Zn3InAlO6 (space group R3m), holes / HSE06+SOC / Seebeck coefficient at 600 K and a carrier concentration of 1e+18 cm⁻³ 698 μV/K / Seebeck coefficient at 600 K and a carrier concentration of 1e+19 cm⁻³ 500 μV/K / Seebeck coefficient at 600 K and a carrier concentration of 1e+20 cm⁻³ 302 μV/K / Seebeck coefficient at 600 K and a carrier concentration of 1e+21 cm⁻³ 113 μV/K
amorphous W40Ni25P25B10 / DFT (r2SCAN) (remark: a learned potential made the glass; not converged) / S(300 K) 1.4 μV/K
copper zinc oxide (Cu2ZnO4) (space group No. 227) / DFT (r2SCAN) / calculated VBM–CBM gap 0.34 eV
calcium scandium fluoride (CaScF5) (space group No. 15) / hybrid DFT (HSE06) / calculated minimum vertical gap between the valence and conduction bands 8.96 eV / calculated E_gap with SO coupling 8.96 eV
ordered Zr2BSn0.5Ge0.5 (space group No. 187) / hybrid DFT (HSE06) / mean atomic volume 18.4 Å3/atom
Sc-Pd-Pt compound Sc6PdPt5 (space group No. 65) / DFT (r2SCAN) / modulus of rigidity 43.2 GPa / E-modulus 118 GPa / Poisson's ratio (μ) 0.36 / volumetric mass density 10.5 g/cm^3 / bulk modulus (K) 144 GPa / universal anisotropy index A^U 0.28
Ti-Nb-Bi compound Ti2NbBi (space group No. 123) / DFT (r2SCAN) / single-crystal elastic constant C11 201 GPa / single-crystal elastic constant C12 94.3 GPa / single-crystal elastic constant C13 75.2 GPa / single-crystal elastic constant C33 240 GPa / single-crystal elastic constant C44 60.9 GPa / single-crystal elastic constant C66 61.3 GPa
cobalt oxide (Co2O) (space group No. 162) / PBEsol+DMFT / calculated VBM–CBM gap 0.00 eV
barium gallium antimonide (Ba3Ga2Sb4) (space group No. 12) / HSE06+SOC / intrinsic σ/τ along the most conductive axis at 300 K 44 ×10¹⁸ per Ω m s / intrinsic σ/τ along the most conductive axis at 600 K 49 ×10¹⁸ per Ω m s / intrinsic σ/τ along the most conductive axis at 900 K 56 ×10¹⁸ per Ω m s / second-highest principal conductivity over scattering time at 300 K without doping 25 ×10¹⁸ per Ω m s / second-highest principal conductivity over scattering time at 600 K without doping 26 ×10¹⁸ per Ω m s / second-highest principal conductivity over scattering time at 900 K without doping 27 ×10¹⁸ per Ω m s
InKPo (space group No. 11) / hybrid DFT (HSE06) (remark: doubtful: the k-points may have missed a band edge, or a crossing of bands) / calculated VBM–CBM gap 0.21 eV
NdSF (space group P4/nmm) / r²SCAN+SOC / intrinsic a-axis thermopower at 900 K -435 μV/K / intrinsic Seebeck coefficient along the c axis at 900 K -567 μV/K
WC-type WN, +1% biaxial strain in the (10-10) plane / hybrid DFT (HSE06) / lowest zone-center optical phonon frequency (negative if imaginary) 464.2 cm^-1
ordered Sr0.75Ca0.25HfO3 (space group No. 6), holes / r²SCAN+SOC / Seebeck coefficient at 300 K and a carrier concentration of 1e+18 cm⁻³ 707 μV/K / Seebeck coefficient at 300 K and a carrier concentration of 1e+19 cm⁻³ 510 μV/K / Seebeck coefficient at 300 K and a carrier concentration of 1e+20 cm⁻³ 322 μV/K / Seebeck coefficient at 300 K and a carrier concentration of 1e+21 cm⁻³ 166 μV/K
Pd-Ta-In compound Pd2TaIn (space group No. 123) / DFT (r2SCAN) / mean net atomic charge of Pd from Bader analysis -0.78 e / mean net atomic charge of Ta from Bader analysis 1.07 e / mean net atomic charge of In from Bader analysis 0.48 e
Sc5RuIr4 (space group P4/mmm) / DFT (r2SCAN) / Fermi-level DOS including spin-orbit effects 0.20 per eV per atom / cohesive energy Ec including the spin-orbit interaction 6.19 eV per atom
CrB-type SrSi (space group No. 63) / DFT (r2SCAN) / ΔHf -0.55 eV per atom [measured: formation enthalpy = -103.4 kJ/mol (powder, 298 K, Knudsen effusion mass spectrometry and weight loss)]
Ba2NF (space group No. 166), at 8 GPa / r²SCAN+D4 (remark: doubtful) / mean high-frequency relative permittivity 5.159 / n_avg (long-wavelength limit, mean over directions) 2.271
strontium magnesium molybdenum oxide (Sr2MgMoO6) (space group No. 12) / DFT (r2SCAN) / mean atomic volume 12.3 Å3/atom [measured: Sr2MgMoO6 (P-1): volume = 12.27 Å³/atom (diffraction)]
6R-TaSe2 (space group R3m) / mTASK / DOS within ~0.4 eV of EF 0.494 states/eV per atom
Ra3Tl2O5Cl2 (space group No. 139) / DFT (r2SCAN) (remark: metallic, and in good metals electrons carry most of the heat) / Pugh's ratio B/G 2.46 / longitudinal sound velocity 3.51 km s⁻¹ / transverse acoustic velocity 1.80 km s⁻¹ / vm 2.02 km s⁻¹ / T_Debye 217 K / lower limit of lattice thermal conductivity 0.52 W/m·K
CsCl-type CaO, at 2 GPa / hybrid DFT (HSE06) / calculated minimum direct band gap 4.841 eV / direction-averaged hole mass mh (harmonic mean) 0.716 m₀ [measured: CaO (NaCl type, Fm-3m) at ambient pressure: smallest direct gap = 6.88 eV (single crystal, 2 K, direct gap at X point)]
barium niobium oxide (BaNb2O6) (space group No. 55), (120) face, top layer half a layer of BaO2, then O, from the bulk band edges / hybrid DFT (HSE06) / E_vac − E_VBM 6.71 eV
ZrTiAs (space group I4/mmm) / DFT (r2SCAN) / modulus of rigidity 77 GPa / E-modulus 197 GPa
mercury iron oxide (HgFeO3) (space group No. 11) / hybrid DFT (HSE06) / calculated VBM–CBM gap 0.10 eV